Calculated properties

formula  symmetry  case  experiment  functional  remark  result
V2FeAg2KO8  P-3, #147  -  -  hybrid DFT (HSE06)  -  calculated Eg 3.16 eV
Al2ZnZr3  P4/mmm, #123  -  -  DFT (r2SCAN)  -  principal component of the electric field gradient at the zinc site -3.63 ×10²¹ V/m²; quadrupole asymmetry parameter for zinc 0.00; Zn quadrupolar coupling magnitude 10.7 MHz; position of the highest-frequency peak in the zinc NQR spectrum 3.21 MHz; principal component of the electric field gradient at the aluminum site -2.64 ×10²¹ V/m²; quadrupole asymmetry parameter for aluminum 0.00
RhMn2Cr  P4/mmm, #123  -  -  DFT (r2SCAN)  -  Mn quadrupolar coupling magnitude 30.0 MHz; position of the highest-frequency peak in the manganese NQR spectrum 8.46 MHz; principal component of the electric field gradient at the rhodium site 1.04 ×10²¹ V/m²; quadrupole asymmetry parameter for rhodium 0.00
BaPdI4O12  P1, #1  on the r2SCAN structure  band gap 1.97 eV (UV-vis diffuse reflectance)  r2SCAN0  -  calculated Eg 4.92 eV
Ga3Rh4Nb  Pmmm, #47  -  -  DFT (r2SCAN)  -  net spin moment 0.00 μB/atom
IrNdSi3  I4mm, #107  -  -  DFT (r2SCAN)  -  unscreened Drude ħω_p 4.11 eV; minimum unscreened ħω_p over polarizations 3.93 eV; energy of the lowest-lying plasmon 17.39 eV; fraction of incident sunlight absorbed by an opaque specimen 44 %; luminous transmittance of a 10 nm thick film 21 %; energy width ΔE of the hyperbolic window 0.00 eV
PuCeO5  C2/c, #15  -  -  r2SCAN+U  -  E_form -2.98 eV/atom
Sn4Cr  Im-3m, #229  on the lattice of CrAl4  -  DFT (LDA)  -  electronic density of states near the Fermi level (within about 0.2 eV) 0.547 states/eV per atom; spin polarisation of the electronic states near the Fermi level 24.50 %; largest local spin magnetic moment μ_spin 1.464 Bohr magnetons
diamond-cubic Ge  Fd-3m  C on Ge's site next to Si on Ge's site  -  hybrid DFT (HSE06)  -  complex binding energy for (C_Ge–Si_Ge)× formed from C_Ge× + Si_Ge× (positive = bound) 0.11 eV
OsFeNa2O6  C2/m, #12  -  -  DFT (r2SCAN)  -  mean local plus induced spin moment per Fe atom 3.99 Bohr magnetons
ordered Ca0.2Sr0.8  R-3m, #166  -  -  hybrid DFT (HSE06)  -  calculated Eg 0.00 eV
PrAlH6  R-3m  -  -  DFT (r2SCAN)  -  elastic stiffness constant C11 145 GPa; elastic stiffness constant C12 28.8 GPa; elastic stiffness constant C13 18.3 GPa; elastic stiffness constant C33 248 GPa; elastic stiffness constant C44 33.7 GPa; elastic stiffness constant C14 -1.4 GPa
Fe2Ge  P-3m1  -  -  DFT (r2SCAN)  -  bulk elastic modulus 142 GPa
Ca5VO6  C2/m  -  -  r2SCAN+U  -  one-dimensional r.m.s. amplitude of vibration of calcium atoms at 298 K 0.068 Å; one-dimensional r.m.s. amplitude of vibration of vanadium atoms at 298 K 0.068 Å; one-dimensional r.m.s. amplitude of vibration of oxygen atoms at 298 K 0.075 Å
amorphous Ge13Se55Te32  -  -  -  DFT (r2SCAN)  a learned potential made the glass  static dielectric constant 15.5
Al4NiPtRh2  R-3m, #166  -  -  DFT (PBEsol)  doubtful: the cell is unstable against strain in DFT  C11 307.9 GPa; C12 162.3 GPa; C13 126.2 GPa; C33 345.2 GPa; C44 14.21 GPa
AuTiHf2N  P4/mmm, #123  -  -  DFT (r2SCAN)  -  average Bader volume of Hf 13.9 Å^3; average Bader volume of Ti 11.2 Å^3; average Bader volume of Au 29.2 Å^3; average Bader volume of N 11.5 Å^3
RhLa  Pnma, #62  -  -  DFT (r2SCAN)  -  principal component of the electric field gradient at the lanthanum site -7.65 ×10²¹ V/m²; quadrupole asymmetry parameter for lanthanum 0.22; La quadrupolar coupling magnitude 38.1 MHz; position of the highest-frequency peak in the lanthanum NQR spectrum 8.12 MHz; principal component of the electric field gradient at the rhodium site 6.54 ×10²¹ V/m²; quadrupole asymmetry parameter for rhodium 0.63
AgSr3SbO6  R-3c, #167  -  -  DFT (r2SCAN)  -  dE_g/dP 32.2 meV/GPa; calculated V(dE_g/dV) -3.29 eV; calculated direct-gap volume deformation potential aV -3.52 eV; bulk modulus under hydrostatic loading 102 GPa
Ba4Nb2TeO12  R3m  N on O's site, site 9b at 0.17 0.83 0.33  -  r2SCAN with HSE06 band edges  -  ZPL of the conduction-band-to-defect transition (initial charge state 0) 2.85 eV; Franck–Condon shift for electron capture at charge 0 1.27 eV; average phonon energy for electron capture in charge state 0 54 meV; lower bound on the Huang–Rhys factor S for electron capture in charge state 0 23.6; classical barrier for nonradiative electron capture in the 0 charge state 0.50 eV; peak emission energy Eem for electron capture at charge 0 (if radiative) 1.58 eV
RhCeAsN  P4/nmm, #129  -  -  DFT (r2SCAN)  -  ρ × λ (worst axis) 219 ×10⁻¹⁶ Ω m²
half-Heusler RuVSb  F-43m, #216  -  -  DFT (r2SCAN)  -  electron band mass 0.59 m_e
CrCePb2O6  P21/c, #14  -  -  r2SCAN+U  -  principal component of the electric field gradient at the lead site -13.5 ×10²¹ V/m²; quadrupole asymmetry parameter for lead 0.29; principal component of the electric field gradient at the chromium site -6.08 ×10²¹ V/m²; quadrupole asymmetry parameter for chromium 0.40; Cr quadrupolar coupling magnitude 22.0 MHz; position of the highest-frequency peak in the chromium NQR spectrum 11.3 MHz
Ga2Pt2Mn  Pmmn, #59  -  -  DFT (r2SCAN)  -  modulus of the Mn atomic spin moment with SO coupling 4.00 Bohr magnetons; total spin magnetic moment with spin-orbit coupling 4.23 μB per formula unit